{"compound": "Ni3P", "space_group": "R3", "measured": "Ni3P (I-4): volume = 10.98 Å³/atom (diffraction)", "method": "PBEsol", "volume [Å³ per atom]": 10.6}
{"compound": "Ti2TaHfN4", "space_group": "I-4m2", "method": "r2SCAN", "lowest optical phonon at the zone centre (negative if imaginary) [cm⁻¹]": 136.3}
{"compound": "FeLiF4", "space_group": "Pbcn", "method": "r2SCAN+U", "density [g/cm³]": 3.73, "energy above competing phases [meV/atom]": -4}
{"compound": "LaFrO2", "space_group": "Pna2_1", "method": "HSE06", "electronic permittivity": 3.10, "lowest optical vibration [cm⁻¹]": 32, "top vibration frequency [cm⁻¹]": 623}
{"compound": "Pb2NaSbS4", "space_group": "Fmm2", "method": "r2SCAN, averaged at 300 K", "mean hole mass [mₑ]": 0.25}
{"compound": "Al5NaGe", "space_group": "P4/nmm", "method": "PBEsol", "volume [Å³ per atom]": 18.1}
{"compound": "TaScO4", "space_group": "Cmc2_1", "method": "PBEsol", "calculated smallest direct gap [eV]": 3.329}
{"compound": "Cs2Be2O3", "space_group": "P21/c", "method": "r2SCAN", "net magnetic moment [μB per atom]": 0.00}
{"compound": "Pb2TeS", "space_group": "P4/mmm", "method": "PBE", "volume [Å³ per atom]": 31.6}
{"compound": "CoTiH6", "space_group": "F-43m", "method": "r2SCAN", "density [g/cm³]": 3.58, "energy above competing phases [meV/atom]": 89, "cohesive energy [eV/atom]": 3.04, "states at Fermi level [per eV per atom]": 0.28}
{"compound": "ZnCaP2", "space_group": "R-3m", "method": "r2SCAN", "volume [Å³ per atom]": 19.9}
{"compound": "CrRbF4", "space_group": "P4/mbm", "method": "r2SCAN", "volume [Å³ per atom]": 14.9}
{"compound": "α-GeTe", "space_group": "R3m", "measured": "optical gap = 0.8 eV (crystalline, approximate absorption edge, probably Burstein-shifted above the true gap)", "method": "r2SCAN", "calculated band gap [eV]": 0.59}
{"compound": "zinc-blende InN", "measured": "InN (P63mc): volume = 15.39 Å³/atom (diffraction)", "method": "PET-OMAD-S (machine-learned potential)", "volume [Å³ per atom]": 15.5}
{"compound": "PbInRh2", "space_group": "Fm-3m", "method": "r2SCAN", "formation energy [eV per atom]": -0.18}
{"compound": "SrMg2N2", "space_group": "P63/mmc", "method": "r2SCAN+rVV10", "hole mass in the heaviest direction [mₑ]": 3.18, "holes' distance to the next band at their edge [eV]": 0.09, "electrons' least distance to the next band, among the states near their edge [eV]": 0.40, "holes' least distance to the next band, among the states near their edge [eV]": 0.00, "distance from the electrons' edge to the other spin's [eV]": 0.00, "distance from the holes' edge to the other spin's [eV]": 0.00}
{"compound": "antifluorite Na2O", "system": "5 GPa", "method": "r2SCAN", "calculated band gap [eV]": 2.91}
{"compound": "MoW2 (10-10)", "space_group": "P-3m1", "system": "3.9 Å thick film", "method": "PBE", "density of states within about 0.2 eV of the Fermi level [states/eV per atom]": 1.017}
{"compound": "ilmenite-type KSbO3", "method": "HSE06", "calculated least direct gap [eV]": 4.84}
{"compound": "TiCs2Cl6", "space_group": "Fm-3m", "method": "PBEsol", "lowest optical phonon at the zone centre (negative if imaginary) [cm⁻¹]": 48.98}
{"compound": "Ga3CuNi2Lu3", "space_group": "P-62m", "system": "non-spin-polarized", "method": "r2SCAN", "density [g/cm³]": 9.99, "cohesive energy [eV/atom]": 4.46, "states at Fermi level [per eV per atom]": 0.62}
{"compound": "cubic CdS", "space_group": "F-43m", "system": "+2% biaxial (111) strain at constant perpendicular cell length", "method": "Stillinger-Weber (force field)", "energy relative to the unstrained cell [meV/atom]": 9.196, "mean in-plane stress, positive in tension [GPa]": 2.862}
{"compound": "MnSrO3", "space_group": "C2/c", "measured": "MnSrO3 (cubic perovskite, Pm-3m): ordered moment = 2.6 μB (for Mn)", "method": "r2SCAN+U", "largest atomic moment [μB]": 2.52, "magnetisation [T]": 0.00, "lead of parallel spins over the best other order [meV per magnetic atom]": -103}
{"compound": "RbOH·H2O", "space_group": "Cmc2_1", "method": "HSE06", "calculated least direct gap [eV]": 6.34}